rhodium dioxide (RhO₂) (P4₂/mnm, #136), under an applied pressure of 3 GPa
functional: DFT-r2SCAN
resistivity times mean free path, ρλ (along c): 12.22 10⁻¹⁶ Ω m²

potassium aurate (KAuO₂) (Cmcm, #63)
functional: DFT-HSE06
calculated band gap: 3.31 eV

V2MoB6 (R-3m)
functional: DFT-PBE
density of states within about 0.4 eV of the Fermi level: 0.459 states/eV per atom

WRu₂Pt (Fm3̄m, #225)
functional: PET-MAD-S 1.6 (machine-learned potential)
lowest optical phonon at the zone centre (negative if imaginary): 61.99 cm⁻¹

Bi₂Si₂O₇ (C2/m, #12)
functional: DFT-HSE06
net magnetic moment: 0.00 μB per atom

MnTiN₂ (Pna2₁, #33)
functional: DFT-r2SCAN
largest atomic moment: 3.72 μB
magnetisation: 0.00 T
lead of parallel spins over the best other order: -197 meV per magnetic atom

Ba₂MnCrO₆ (R3̄m, #166)
functional: DFT-r2SCAN
largest atomic moment: 2.35 μB
magnetisation: 0.09 T
size of the spin polarisation at Fermi level: 100 %
lead of parallel spins over the best other order: -75 meV per magnetic atom

rubidium calcium chloride (RbCaCl₃) (Pnma, #62)
functional: DFT-PBE
net magnetic moment: 0.00 μB per atom

Ta₃SeS₅ (P31m, #157)
functional: r²SCAN+rVV10, for the best-conducting or the mean polarisation
energy of the lowest plasmon for the best-conducting or the mean polarisation: 21.89 eV

FeSc3O6 (Amm2)
functional: DFT-r2SCAN
largest atomic moment: 3.60 μB
magnetisation: 0.00 T
lead of parallel spins over the best other order: -130.8 meV per magnetic atom

Ba₅Ga₅Sn (P6̄m2, #187)
functional: r²SCAN, from the optical spectrum
plasma energy of the free electrons: 2.44 eV

anatase-type tin dioxide (I4₁/amd, #141)
functional: DFT-PBEsol
transverse speed of sound in a polycrystal: 2.880 km/s
elastic Debye temperature: 402.5 K
measured: SnO2 (rutile, P42/mnm): transverse speed of sound 3.84 km/s, Debye temperature 554.8 K (298 K, from elastic constants, Hill average of measured single-crystal constants)

bismuth niobate (BiNbO₄) (C2/c, #15)
functional: DD-r²SCANH with spin-orbit coupling
calculated band gap: 3.82 eV
measured: BiNbO4 (phase not stated): band gap 2.6 eV

Na₅VS₄Cl₂ (Amm2, #38)
functional: r²SCAN+rVV10
remark: without LO-TO splitting
highest zone-center phonon frequency: 485 cm⁻¹

RhO2H (Pnnm)
functional: PBE+D3
density: 6.85 g/cm³

Li9Cu4Cl7 (Cmmm)
functional: optB86b-vdW
net magnetic moment: 0.00 μB per atom

potassium stannate trihydrate (K₂Sn(OH)₆) (R3̄, #148)
functional: r²SCAN+rVV10
formation energy: -1.50 eV per atom

double perovskite Ba2MgWO6 (Fm-3m)
functional: PBEsol0
calculated band gap: 4.97 eV

NaMgAs (P4/nmm, #129)
functional: r²SCAN+rVV10
formation energy: -0.78 eV per atom

lithium zinc phosphide (LiZnP) (F4̄3m, #216), under an applied pressure of 4 GPa
functional: LDA (VWN)
mean electron effective mass: 0.31 electron masses

rock-salt TiC (Fm-3m), +2.4% biaxial strain in the (001) plane
functional: DFT-r2SCAN
resistivity from phonons at 300 K (in the basal plane): 15.39 μΩ cm
resistivity from phonons at 300 K (along c): 13.18 μΩ cm
electron-phonon coupling constant λ: 0.230
electrons' mean free path at 300 K: 18.91 nm
measured: unstrained TiC (Fm-3m): resistivity 68 μΩ cm (295 K, handbook value); unstrained TiC (cubic (A1), Fm-3m): resistivity 68 μΩ cm

scandium oxychloride (ScOCl) (Pmmn, #59)
functional: r²SCAN+rVV10
remark: or more
electron mass in the heaviest direction: 50 mₑ

CeHf₃N₄ (I4/mmm, #139)
functional: DFT-r2SCAN
volume: 12.6 Å³ per atom

HfZrN₂ (R3̄m, #166)
functional: DFT-r2SCAN
density: 10.44 g/cm³
energy above competing phases: 50 meV/atom
cohesive energy: 7.33 eV/atom
states at Fermi level: 0.31 per eV per atom